DFT results

BN (Fmm2, No. 42), -3% biaxial strain in the (010) plane by DFT-LDA => calculated smallest direct gap 4.633 eV; vs observed: BN (hexagonal (h-BN), P63/mmc): smallest direct gap 6.4 eV (film, 300 K, photocurrent spectroscopy)
LaScBr4Cl2 (Pm), +1.5% uniaxial strain along [001] by SCAN => calculated smallest direct gap 2.804 eV
zinc-blende AlAs (F-43m, No. 216), -1% uniaxial strain along [001] by r²SCAN => calculated smallest direct gap 2.622 eV; vs observed: unstrained AlAs (zincblende, F-43m): smallest direct gap 3.03 eV (300 K, excitonic gap, high impurity content, photoluminescence)
K4Cl3Br (R-3m), +1% biaxial strain in the (0001) plane by PBE+D3 => calculated smallest direct gap 4.438 eV
Na2TaNbO6 (C2/c) by HSE06@PBE => calculated smallest direct gap 5.956 eV
wurtzite MgO (P6₃mc, No. 186) by HSE06@PBE => calculated smallest direct gap 5.062 eV; vs observed: MgO (Fm-3m): band gap 7.8 eV (direct)
zinc-blende BeS (F-43m, No. 216) by HSE06@PBE => calculated smallest direct gap 6.825 eV
HfSi₂N₄ (Pm, No. 6), -3% uniaxial strain along [010] by HSE06@PBE => calculated smallest direct gap 3.683 eV
K₂MgSnO₄ (F-43m, No. 216) by HSE06@PBE => calculated smallest direct gap 3.323 eV
Cd₂SiMoO₇ (Cm, No. 8), -3% uniaxial strain along [010] by GW (G0W0 from PBE) => calculated smallest direct gap 4.382 eV
ScAlN2 (P3m1) by GLLB-SC => calculated smallest direct gap 5.823 eV
tetragonal GeS2 (I-42d) by AM05 => calculated smallest direct gap 2.685 eV
InGaN₂ (R-3m, No. 166) by HSE06@PBE => calculated smallest direct gap 1.683 eV; vs observed: In0.5Ga0.5N (alloy, wurtzite, P63mc): band gap 1.75 eV (film, 295 K, optical absorption)
Sc2AlN3 (P-3m1) by PBE+rVV10L => calculated smallest direct gap 1.822 eV
CuAu-ordered GaAlN₂ by PBE0@PBE => calculated smallest direct gap 4.826 eV
W₃MoSe₁₂ (P4, No. 75) by PBE0@PBE => calculated smallest direct gap 1.433 eV
cubic GaP, at 1 GPa by GGA-PBEsol => calculated smallest direct gap 1.913 eV; vs observed: GaP (F-43m) at ambient pressure: smallest direct gap 2.88 eV (0 K, optical absorption)
calcite-type ScBO3 (R-3c) by HSE => calculated smallest direct gap 6.375 eV
GaBAs2 (P-4m2), -2% biaxial strain in the (001) plane by PBEsol0 (remark: doubtful: the step to a band edge, which was taken from another method's bands, may not hold here) => calculated smallest direct gap 1.943 eV
anti-La2O3-type Mg₃Sb₂ by PBE+D4 => calculated smallest direct gap 1.020 eV
argutite (GeO₂), +0.75% biaxial strain in the (001) plane by GGA-PBEsol => calculated smallest direct gap 1.510 eV; vs observed: unstrained GeO2 (rutile, P42/mnm): optical gap 5.35 eV (direct-allowed transition)
hexagonal LaCl3 (P63/m), -4.5% biaxial strain in the (0001) plane, other dimensions held by HSE => calculated smallest direct gap 5.722 eV; vs observed: unstrained LaCl3 (P63/m): band gap 7.0 eV
CuAu-ordered Ga₂PAs by GW (G0W0 from PBE) => calculated smallest direct gap 1.874 eV; vs observed: GaP0.5As0.5 (alloy, F-43m): smallest direct gap 2.04 eV (polycrystal, 1e+17 carriers per cm³, 300 K, electroreflectance)
(11-20)-oriented hexagonal ZnSe surface, 6.1 Å film by HSE06@PBE => calculated smallest direct gap 3.163 eV; vs observed: bulk ZnSe (wurtzite, P63mc): band gap 2.8 eV (300 K, direct)
rock-salt BaSe (Fm-3m), at 8 GPa by GW (G0W0 from PBEsol) => calculated smallest direct gap 2.749 eV; vs observed: BaSe (NaCl type, Fm-3m) at ambient pressure: smallest direct gap 3.66 eV (single crystal, 2 K, direct gap at X point)
Hf3ZrO8 (Amm2), +0.8% uniaxial strain along [100] by HSE06@PBE => calculated smallest direct gap 6.439 eV
ScBiAl₂O₆ (R3, No. 146) by GGA-PBE => calculated smallest direct gap 3.073 eV
ε-FeSi (P213), at 4.5 GPa by optB88-vdW => calculated smallest direct gap 0.216 eV; vs observed: FeSi (P213) at ambient pressure: smallest direct gap 0.08 eV (single crystal, 4.2 K, infrared reflectivity and THz spectroscopy)
cubic ZnS by PBEsol+D3 => calculated smallest direct gap 2.443 eV; vs observed: band gap 3.68 eV (cubic, 298 K)
SiSn (P-6m2, No. 187) by r²SCAN => calculated smallest direct gap 0.400 eV
zinc-blende AlP, +1% uniaxial strain along [111] by B3LYP => calculated smallest direct gap 4.531 eV; vs observed: unstrained AlP (F-43m): smallest direct gap 3.62 eV (experimental value from Madelung's handbook)
rhombohedral GeTe, +1% biaxial strain in the (11-20) plane by GGA-PBEsol => calculated smallest direct gap 0.493 eV